plutonium niobium oxide (PuNbO4) in C2/c, #15 by r2SCAN+U => average volume per atom 13.2 Å³ per atom
Cu0.367Pb0.633S in Fm-3m, #225, randomly mixed alloy by r2SCAN+rVV10 (remark: The cell didn't keep the structure that is given, since its atoms moved up to 2.2 Å from their sites and it was strained by 5%, so its values are those of a distorted form) => average volume per atom 23.1 Å³ per atom
Pd-Ag-Sn compound PdAgSn4 in P4/mmm, #123 by mBEEF => average volume per atom 23.6 Å³ per atom
potassium sodium oxide (KNaO) in P4/nmm, #129 by TPSS => average volume per atom 16.9 Å³ per atom
MgPoF6 in R-3, #148 by r²SCAN => average volume per atom 14.8 Å³ per atom
KMnH2BP2O9 in P21/c, #14 by r2SCAN+U => average volume per atom 11.6 Å³ per atom
platinum gallium telluride (PtGa2Te4) in P-3m1, #164 by HSE06+D3 => average volume per atom 25.9 Å³ per atom
magnesium cadmium sulfide (MgCd5S6) in R3, #146 by OFR2 => average volume per atom 24.5 Å³ per atom
wurtzite-kesterite copper zinc silicon sulfide by r2SCAN+D3(BJ) => average volume per atom 17.6 Å³ per atom; vs experiment: Cu2ZnSiS4 (Pmn21): volume = 18.26 Å³/atom (296 K, diffraction)
EuCu3Fe4O12 in Im-3 by r2SCAN+U => average volume per atom 10.1 Å³ per atom; vs experiment: volume = 9.87 Å³/atom (300 K, diffraction)
NbS2 in R-3m, at 1 GPa by r2SCAN+rVV10 => average volume per atom 19.7 Å³ per atom
C4H5ClN2O4 in P21/c, #14, at a pressure of 6 GPa by HSE06+D3 => average volume per atom 8.4 Å³ per atom; vs experiment: C4H5ClN2O4 (P21/c) at ambient pressure: volume = 10.63 Å³/atom (294 K, diffraction)
NiAs-type titanium(II) sulfide by GGA-PBEsol => average volume per atom 14.3 Å³ per atom; vs experiment: volume = 15.18 Å³/atom (diffraction)
Be-Zr compound Be2Zr in Cmmm, #65 by PET-OMAD-S (machine-learned potential) => average volume per atom 13.4 Å³ per atom
sodium niobium oxide in R3m, #160 by r2SCAN+D3(BJ)-ATM => average volume per atom 12.4 Å³ per atom; vs experiment: NaNbO3 (Pbcm): volume = 11.88 Å³/atom (diffraction)
Sc2Cl2I3Br in P1, #1 by HSE06+D3(BJ) => average volume per atom 32.3 Å³ per atom
C20H13BrClN3O in P-1, #2 by r2SCAN+rVV10 => average volume per atom 10.6 Å³ per atom
CaScGa in P4/nmm by r²SCAN => average volume per atom 26.3 Å³ per atom
AlTaCl8 in Cmcm by r2SCAN+rVV10 => average volume per atom 26.7 Å³ per atom
strontium scandium germanide (SrSc15Ge32) in Cm, #8 by r²SCAN => average volume per atom 18.8 Å³ per atom
indium dibromide in C2/m, #12 by LDA => average volume per atom 32.6 Å³ per atom
Cu3VTe2Se2 in Cmm2, #35 by r²SCAN => average volume per atom 23.7 Å³ per atom
BaSr2In3Sn3H3 in R3, #146 by GGA-PBEsol => average volume per atom 24.3 Å³ per atom
MgCdSc3Ag in I4/mmm, -2% biaxial strain in the (110) plane by PET-MAD-S 1.6 (machine-learned potential) => average volume per atom 21.1 Å³ per atom
Si2PN in P2/m, #10 by vdW-DF2 => average volume per atom 17.7 Å³ per atom
Hf5GaSn3 in P63/mcm by r²SCAN => average volume per atom 20.6 Å³ per atom
lead-tin yellow type I in P42/mbc, #135 by r2SCANh => average volume per atom 17.5 Å³ per atom
Zr2SSe2Te in Cm, #8, uniaxial strain ε = -0.5% along [010] by rVV10 => average volume per atom 27.0 Å³ per atom
Ta-Mo-Fe compound Ta4MoFe in P4/mmm, #123 by r²SCAN => average volume per atom 16.4 Å³ per atom
yttrium indium hafnium oxide (YInHf2O7) in Imma, #74 by r²SCAN => average volume per atom 12.8 Å³ per atom
Tl2Ge2S5 in C2/c, #15 by r2SCAN+rVV10 => average volume per atom 26.0 Å³ per atom; vs experiment: volume = 26.24 Å³/atom (diffraction)
SnPb4Se5 in R-3m, +1.2% uniaxial strain along [1-100] by GFN1-xTB (tight binding) => average volume per atom 25.2 Å³ per atom